Calculated properties

crystal, space group, case, functional, remark, result, experimental value
Ni2Mn, P-3m1, -, DFT (PBEsol), not the ground state, lowest optical phonon at the zone centre (negative if imaginary) 113.6 cm⁻¹, -
Cs₃Ag₂Br, P4/mmm, fixed Cs₃Ag₂I cell, DFT (PBEsol), -, lowest optical phonon at the zone centre (negative if imaginary) 25.39 cm⁻¹, -
MoRu₄Al₃, P4/mmm, -, DFT (PBEsol), -, lowest optical phonon at the zone centre (negative if imaginary) 141.2 cm⁻¹; resistivity from phonons at 300 K (in the basal plane) 12.15 μΩ cm; resistivity from phonons at 300 K (along c) 16.61 μΩ cm; electron-phonon coupling constant λ 0.223; electrons' mean free path at 300 K 14.03 nm, -
Pt₂InSn, P4/mmm, -, DFT (PBEsol), -, lowest optical phonon at the zone centre (negative if imaginary) 18.84 cm⁻¹, -
boron nitride, F4̄3m, uniaxial [001] strain of +1%, r2SCAN meta-GGA, -, lowest optical phonon at the zone centre (negative if imaginary) 1030 cm⁻¹; mean electronic relative permittivity 4.462; long-wavelength refractive index (mean over directions) 2.112; birefringence (extraordinary less ordinary index) 0.013, "unstrained BN (hexagonal layered (hBN), P63/mmc): size of the birefringence 0.9 (single crystal, at 250 nm, optically negative, imaging spectroscopic ellipsometry); unstrained BN (zincblende, F-43m): electronic permittivity 4.5, refractive index 2.1 (300 K)"
kesterite Ag₂ZnSiS₄, -, uniaxial [110] strain of -0.8%, PET-OMat-S (machine-learned potential), -, lowest optical phonon at the zone centre (negative if imaginary) 33.26 cm⁻¹, -
PtCdAgZn, P4mm, -, PET-MAD-S 1.6 (machine-learned potential), -, lowest optical phonon at the zone centre (negative if imaginary) 59.31 cm⁻¹, -
Cs4H4TeSSe2, Cm, -, r2SCAN meta-GGA, -, lowest optical phonon at the zone centre (negative if imaginary) 20.73 cm⁻¹; mean electronic relative permittivity 2.868; long-wavelength refractive index (mean over directions) 1.693, -
Y₂MnRe₃Al₄C₂, Fmmm, fixed Y₂MnFe₃Al₄C₂ cell, MACE-MPA-0 (machine-learned potential), -, lowest optical phonon at the zone centre (negative if imaginary) -27.57 cm⁻¹, -
Ru₃PtNi₂, P3m1, -, r2SCAN meta-GGA, -, lowest optical phonon at the zone centre (negative if imaginary) 62.16 cm⁻¹, -
Sc₂AlN₃, Pmmm, -, DFT (PBEsol), doubtful, lowest optical phonon at the zone centre (negative if imaginary) 112.3 cm⁻¹, -
VPbO₂, R3̄m, -, MACE-MPA-0 (machine-learned potential), -, lowest optical phonon at the zone centre (negative if imaginary) -29.89 cm⁻¹, -